[r²SCAN] orthorhombic Ir2 La1 Pt1 Y2 Zn3 in Amm2, orthorhombic: calculated electronic band gap = 0.00 eV
[r²SCAN+U] orthorhombic Bi1 Cr2 Ge1 O8 in Cmmm, orthorhombic: calculated electronic band gap = 0.00 eV
[r²SCAN+U] triclinic vanadium oxydifluoride in P1, triclinic: calculated electronic band gap = 1.44 eV
[DD-r²SCANH with spin-orbit coupling] monoclinic zirconium triselenide in P21/m, monoclinic, cell and ions relaxed in r2SCAN+rVV10: calculated electronic band gap = 1.07 eV [measured: optical gap 1.2 eV (ZrSe3 type, optical absorption)]
[HSE] RbNa2HoI6 in C2 (remark: 4f levels left out): calculated electronic band gap = 4.51 eV
[MS2] tetragonal bismuth oxytelluride in I4/mmm, tetragonal, +0.5% [110] uniaxial strain: calculated electronic band gap = 0.00 eV
[r²SCAN+rVV10] triclinic Br2 Cu1 I2 In1 in P1, triclinic: calculated electronic band gap = 1.51 eV
[HSE12] 2H-WSe2 in P63/mmc, +3.6% shear strain between [11-20] and [0001]: calculated electronic band gap = 1.66 eV [measured: unstrained WSe2 (2H, P63/mmc): band gap 1.2 eV (bulk, indirect)]
[HSE] monoclinic calcium aluminum tantalum oxide Ca2AlTaO6 in P21/c, monoclinic: calculated electronic band gap = 5.88 eV
[GW (G₀W₀@PBE)] Li3N in P6/mmm, +1% biaxial strain in the (0001) plane: calculated electronic band gap = 1.75 eV [measured: unstrained Li3N (hexagonal alpha-Li3N, P6/mmm): band gap 2.18 eV (single crystal, optical measurement)]
[r²SCAN+U] K2Pu2Cl7 in Cmmm: calculated electronic band gap = 0.00 eV
[HSE] monoclinic Ag2 O4 Si1 Zn1 in Pc, monoclinic: calculated electronic band gap = 2.23 eV
[HSE] CuAsTe in C2/c: calculated electronic band gap = 0.48 eV
[HSE06@PBE] tetragonal Ca1 N1 O2 Ta1 in P4/mmm, tetragonal: calculated electronic band gap = 1.87 eV [measured: Ca1 N1 O2 Ta1 (perovskite, Pnma): band gap 2.4 eV]
[HSE] tetragonal Al2 Ge1 O1 in I-42d, tetragonal: calculated electronic band gap = 0.00 eV
[r²SCAN+rVV10] monoclinic As1 Br6 Na1 Rb2 in P21/c, monoclinic: calculated electronic band gap = 2.94 eV
[HSE] rhombohedral Ag5 Cl1 I4 in R3m, rhombohedral: calculated electronic band gap = 2.21 eV
[HSE] rhombohedral BiAlO3 in R3c, rhombohedral: calculated electronic band gap = 4.13 eV
[HSE] wurtzite AlAs in P63mc, +2.4% uniaxial strain along [0001], other dimensions held: calculated electronic band gap = 2.26 eV [measured: unstrained AlAs (F-43m): band gap 2.17 eV (298 K)]
[HSE] CdN6 in C2: calculated electronic band gap = 4.14 eV
[GW (G₀W₀@r²SCAN)] monoclinic Al2 Mg1 N4 Si1 in Pc, monoclinic: calculated electronic band gap = 6.17 eV
[HSE] Zn4BeS5 in I-4: calculated electronic band gap = 3.88 eV
[r²SCAN] orthorhombic Mg-Ag-Al compound Mg6AgAl in Fmmm, orthorhombic: calculated electronic band gap = 0.00 eV
[evGW0] paratellurite (tellurium dioxide), based on the r2SCAN crystal structure: calculated electronic band gap = 4.74 eV [measured: band gap 3.58 eV (powder, 295 K, diffuse reflectance)]
[r²SCAN] Li2Ba2BiAs in P-6m2: calculated electronic band gap = 1.03 eV
[GGA-PBEsol] orthorhombic Ni-Al compound Ni5Al3(1 0 0) in Pbam, orthorhombic, 4.9 Å thick film: calculated electronic band gap = 0.00 eV
[HSE06+D3(BJ)] AsFCl2 in Cm, at 3 GPa: calculated electronic band gap = 4.34 eV
[HSE06+D3(BJ)] monoclinic Hf3 S1 Se3 Te2 in Cm, monoclinic: calculated electronic band gap = 0.44 eV
[HSE] ZrTiAg in I4mm, (110) surface, 8.7 Å film: calculated electronic band gap = 0.00 eV
[HSE] monoclinic palladium tetrachloride in C2/c, monoclinic: calculated electronic band gap = 1.83 eV
[r²SCAN] trigonal rubidium indium vanadium oxide Rb3InV2O8 in P-3m1, trigonal: calculated electronic band gap = 3.90 eV
[GW (G₀W₀@r²SCAN)] ZnIn3AsSe4 in P1: calculated electronic band gap = 1.89 eV